Calculations on Fe6CoGe (R-3m, no. 166) with r2SCAN, harmonic yield a first phonon band gap edge ratio from r2SCAN (upper/lower, 1 when there is no gap) of 1, a zero-point energy E_ZP from r2SCAN phonons of 40.3 meV/atom and a r2SCAN vibrational entropy at 298 K of 210.4 J/(mol K). When Ni2SiO4 (Fd-3m) is measured, the heat capacity is 120.8 J/(mol K) (298.15 K, evaluated compilation). When Ni2SiO4 (olivine, Pnma) is measured, the standard entropy is 128 J/(mol K) (298 K, adiabatic calorimetry). With harmonic phonons (r2SCAN, with PBEsol+U's Born charges), we obtain for nickel(II) orthosilicate (Ni2SiO4) (Fd-3m, no. 227) a first phonon band gap edge ratio from r2SCAN (upper/lower, 1 when there is no gap) of 1.03, a zero-point energy E_ZP from r2SCAN phonons of 81.1 meV/atom, a r2SCAN vibrational entropy at 298 K of 102.2 J/(mol K) and a harmonic vibrational heat capacity at 298 K calculated with r2SCAN of 121.1 J/(mol K). Calculations on Sr2CaPd (Pnma, no. 62) with r2SCAN, harmonic yield a first phonon band gap edge ratio from r2SCAN (upper/lower, 1 when there is no gap) of 1.09, a zero-point energy E_ZP from r2SCAN phonons of 17.1 meV/atom and a r2SCAN vibrational entropy at 298 K of 192.0 J/(mol K). Calculations on brannerite-type zinc metavanadate (ZnV2O6) with r2SCAN, harmonic yield a first phonon band gap edge ratio from r2SCAN (upper/lower, 1 when there is no gap) of 1, a zero-point energy E_ZP from r2SCAN phonons of 74.0 meV/atom and a r2SCAN vibrational entropy at 298 K of 171.0 J/(mol K).